Calculated properties

Q: What does DFT-r2SCAN give for HfTiCN (space group P3m1, No. 156)?
A: The average volume per atom is 11.0 Å³ per atom.

Task: estimate the r2SCAN+D3 result for LuAP (LuAlO3) (space group R-3c, No. 167).
Answer: enthalpy of formation -3.61 eV atom⁻¹

Q: What does PET-OMat-S (machine-learned potential) give for delafossite copper aluminum oxide (space group R-3m, No. 166)?
A: The average volume per atom is 10.2 Å³ per atom.
When it is measured, the volume is 10.04 Å³/atom (diffraction).

Task: estimate the r2SCAN+U+rVV10 result for WTc3N3Cl9 (space group Cm, No. 8).
Answer: D_calc 4.24 g cm⁻³ and signed distance to the hull of all other phases (positive above) 58 meV per atom

Task: estimate the r2SCAN+U result for Fe3Ti5O12 (space group P1).
Answer: enthalpy of formation -2.73 eV atom⁻¹

Task: estimate the DFT-HSE06 result for BaHPO4·H2O (space group P1, No. 1).
Answer: calculated bandgap 7.04 eV

Q: What does DFT-PBE give for Sb3B3O6(BO3)2 (space group Cm, No. 8)?
A: The D_calc is 1.32 g cm⁻³, the signed distance to the hull of all other phases (positive above) is 50 meV per atom and the cohesive energy (E_coh) is 5.78 eV atom⁻¹.

Task: estimate the r2SCAN with spin-orbit coupling, by independent particles and with the shift to G0W0's gap, at long wavelengths result for ordered In0.25Ga0.75N (space group P6_3mc, No. 186) (gap: G0W0, wavelength: 589, thickness: 500).
Answer: static refractive index (independent-particle approximation with spin-orbit coupling) 2.30 and Δn(ω→0) (IPA+SOC) 0.020

Task: estimate the DFT-PBEsol result for 2H-silver ((0001) in-plane biaxial strain of +1%, no out-of-plane cell relaxation).
Answer: lowest Γ-point phonon frequency excluding acoustic modes (imaginary reported as negative) 72.34 cm⁻¹, phonon resistivity ρ_ph perpendicular to c at T = 300 K 2.215 μΩ·cm, phonon-induced electrical resistivity in the c direction at 300 K 2.050 μΩ·cm, electron-phonon mass enhancement parameter λ 0.152 and electron MFP at 300 K 40.85 nm
Experiment gives unstrained Ag (Fm-3m) a resistivity of 1.6 μΩ cm (300 K), a resistivity of 1.59 μΩ cm (DC) and an electron–phonon coupling constant of 0.13 (recommended thermodynamic lambda).

Q: What does DFT-r2SCAN give for AlSb3O3F6 (space group R-3, No. 148)?
A: The D_calc is 4.77 g cm⁻³, the signed distance to the hull of all other phases (positive above) is 75 meV per atom and the cohesive energy (E_coh) is 4.36 eV atom⁻¹.

Task: estimate the DFT-PBEsol result for In2GaAlN4 (space group P-42m, No. 111).
Answer: directionally averaged hole effective mass (harmonic mean) 0.262 m_0, modulus of rigidity (Hill average) 75.99 GPa, VRH-averaged elastic modulus E 197.2 GPa, second-order elastic constant C11 219.8 GPa and second-order elastic constant C12 132.4 GPa

Q: What does DFT-r2SCAN give for KLiFeSe2 (space group I-4m2, No. 119)?
A: The D_calc is 3.72 g cm⁻³ and the cohesive energy (E_coh) is 3.46 eV atom⁻¹.

Task: estimate the r2SCAN+rVV10 result for ordered In0.5Al0.5N (space group R3m, No. 160) ((0001) plane strained biaxially by -3%).
Answer: calculated bandgap 1.07 eV
As measured, In0.5Al0.5N (alloy, wurtzite, P63mc) has an optical gap of 2.56 eV (film, sputtered on sapphire, degenerate n-type 10^20-10^21 cm-3, Burstein-Moss shifted).

Q: What does DFT-PBE give for GaAl2P3 (space group I-4m2)?
A: The calculated direct gap E_g,dir is 1.833 eV.

Q: What does DFT (LDA) give for Al2PSb (space group P-4m2) (-1.2% uniaxial strain along [110])?
A: The calculated bandgap is 0.53 eV.

Q: What does DFT-r2SCAN give for VFeP (space group Pnma, No. 62)?
A: The largest local moment is 0.66 μ_B, the magnetization is 0.00 T, the Fermi-level spin polarization magnitude is 0.0 % and the energy of the lowest non-ferromagnetic order relative to the ferromagnetic state is -7 meV per magnetic atom.

Q: What does DFT-r2SCAN give for CuAl(SO4)2 (space group C2/m, No. 12) (remark: without LO-TO splitting)?
A: The highest Γ-point phonon frequency is 1267 cm⁻¹.

Task: estimate the DFT-r2SCAN result for BaFe4Sb12 (space group Im-3, No. 204).
Answer: D_calc 7.64 g cm⁻³, signed distance to the hull of all other phases (positive above) 49 meV per atom, cohesive energy (E_coh) 3.13 eV atom⁻¹ and total density of states (TDOS) at E_F 0.33 per eV per atom

Q: What does DFT-HSE06 give for Tl4Ba3O5 (space group P-3m1)?
A: The calculated bandgap is 1.89 eV.

Task: estimate the DFT (LDA) result for L21 TiCu2In.
Answer: density of states N(E) averaged over approximately E_F ± 0.2 eV 0.457 states/eV per atom, average Fermi velocity 4.655 10⁵ m/s, modulus of rigidity (Hill average) 55.95 GPa, VRH-averaged elastic modulus E 149.4 GPa, second-order elastic constant C11 183.4 GPa and second-order elastic constant C12 135.6 GPa

Task: estimate the r2SCAN+rVV10 result for Ni3ReO6 (space group R3).
Answer: enthalpy of formation -1.39 eV atom⁻¹

Task: estimate the r2SCAN, from the optical spectrum result for Mg3Hg2 (space group P4/mbm).
Answer: free-carrier plasma frequency ω_p 7.46 eV

Task: estimate the DFT-HSE06 result for germanium monoxide (GeO) (space group Pnma, No. 62).
Answer: calculated bandgap 2.01 eV

Q: What does DFT-r2SCAN give for LiCaP (space group Pnma)?
A: The clamped-ion dielectric permittivity ε(∞) is 7.30.